DFT results

According to DFT-r2SCAN, NaLiZnSnSe4 in Pc has a calculated band gap E_g of 2.0 eV.
According to DFT-HSE06, AgHg2InSe2S2 in #1 has a calculated minimum direct band gap of 0.666 eV.
At the rev-vdW-DF2 level, the indium zirconium chloride In2ZrCl6 in #148 shows a calculated band gap E_g of 2.6 eV.
According to DFT-HSE06, the Se_{As} defect in monoclinic As2Se3 (crystallographic site 4e, x/a = 0.37, y/b = 0.2, z/c = 0.76) has an emission bandwidth at 300 K for electron capture by a center of charge 0 of 0.40 eV.
According to r2SCAN+U, the barium neodymium manganese oxide BaNdMn2O6 in #123 has a PDOS(E_F) of barium 5d orbitals per eV per atom of Ba of 0.002, a PDOS(E_F) of neodymium 5d orbitals per eV per atom of Nd of 0.003, a PDOS(E_F) of manganese 3d orbitals per eV per atom of Mn of 0.26 and a PDOS(E_F) of oxygen 2p orbitals per eV per atom of O of 0.057.
At the DFT-r2SCAN level, NbSb3O8 in #7 shows an average volume per atom of 13 Å³/atom.
At the r2SCAN+U+rVV10 level, the potassium titanium bromide KTi2Br8 in #2 shows a net magnetization of 0.0 μB per atom.
At the r2SCAN+D4 level, As2Te3 in #167 shows a net magnetization of 0.0 μB per atom.
According to r2SCAN+rVV10 and r2SCAN, RbSc5Te8 in C2/m has a Frohlich coupling strength for holes of 0.803, an E_b (hole polaron) of 17 meV, a m* (hole polaron) of 0.31 m_e and an average LO phonon energy of 22 meV.
According to rigid-ion Morse (force field), Li4BaSrO4 in C2/m has a B_0 of 74 GPa.
At the DFT-r2SCAN level, Sn-119 Mossbauer data on Na-Eu-Pd-Sn compound NaEuPd2Sn4 in #38 shows a mean IS (vs. CaSnO3 or SnO2) of 2.13 mm/s.
According to vdW-DF, AsCl3 in R-3 (at 6 GPa) has a calculated minimum direct band gap of 2.878 eV.
According to DFT-r2SCAN, the potassium cadmium fluoride K2CdF4 in #55 has an electron effective mass m* of 0.61 m_e.
According to DFT-HSE06, the sodium zirconium oxide Na4Zr5O12 in #164 has a calculated smallest valence-to-conduction band separation at the same k-point of 4.00 eV and a calculated E_g^SOC of 4.00 eV.
According to DFT-HSE06, ordered PtSe0.5S0.5 in #69 (under uniaxial strain of -0.75% in the [100] direction) has a lattice parameter a of 7.135 Å, a unit-cell edge length b of 7.193 Å, a unit-cell edge length c of 12.48 Å, a density of 10.40 g cm⁻³, a mean distance to the closest neighbouring atom of 2.359 Å and a shortest S nearest-neighbour distance of 2.342 Å.
At the DFT-r2SCAN level, the barium platinum zinc boride Ba2Pt6ZnB in #166 shows a reflectivity at 450 nm of 50 %, a reflectivity at 550 nm of 51 %, a reflectivity at 633 nm of 53 % and a reflectivity at 650 nm of 52 %.
According to r2SCAN+rVV10, LiIn(IO3)4 in P-1 has a 11 component of the elastic stiffness tensor in Voigt notation of 61.3 GPa, a 12 component of the elastic stiffness tensor in Voigt notation of 27.2 GPa, a 13 component of the elastic stiffness tensor in Voigt notation of 21.1 GPa, a 22 component of the elastic stiffness tensor in Voigt notation of 73.6 GPa, a 23 component of the elastic stiffness tensor in Voigt notation of 28.8 GPa and a 33 component of the elastic stiffness tensor in Voigt notation of 83.0 GPa.
At the DFT-r2SCAN level, the Sr-Ca-Pb compound SrCaPb in #62 shows a 11 component of the elastic stiffness tensor in Voigt notation of 50.1 GPa, a 12 component of the elastic stiffness tensor in Voigt notation of 17.0 GPa, a 13 component of the elastic stiffness tensor in Voigt notation of 14.4 GPa, a 22 component of the elastic stiffness tensor in Voigt notation of 59.0 GPa, a 23 component of the elastic stiffness tensor in Voigt notation of 24.8 GPa and a 33 component of the elastic stiffness tensor in Voigt notation of 52.1 GPa.
Measurements on Al (Fm-3m) at ambient pressure find a volume of 16.41 Å³/atom (diffraction). At the TM level, hcp Al (at a pressure of 5 GPa) shows an average volume per atom of 15 Å³/atom.
According to r2SCAN+rVV10, Ba2YGeTe5 in #36 has a density of states at the Fermi level of 0.065 per eV per atom.
According to DFT-HSE06, the lithium strontium ruthenium oxide LiSr3RuO6 in #167 has an electronic dielectric constant of 4.23, a refractive index n of 2.06, a Δn of 0.010, a reflectivity below the band gap of 0.120 and an α_e of 18.4 Å³ per formula unit.
According to DFT-r2SCAN, a neutral Te vacancy in BaGeTeO6 in P-6c2 (Te-rich) has a change in net magnetic moment of 0.0 Bohr magnetons.
According to DFT-r2SCAN, a (110) slab of La-Pt-Cu compound LaPt2Cu3 in #65 (top layer Cu, then PtCu) has an electron work function of 4.7 eV.
At the r2SCAN+rVV10 level, the potassium strontium uranium sulfide K3Sr2US6 in #12 shows a net magnetization of 0.1 μB per atom.